What is the first electron affinity of bismuth? It is 91 kJ/mol. In the gas phase, astatine has a first electron affinity of 233 kJ/mol as a free atom.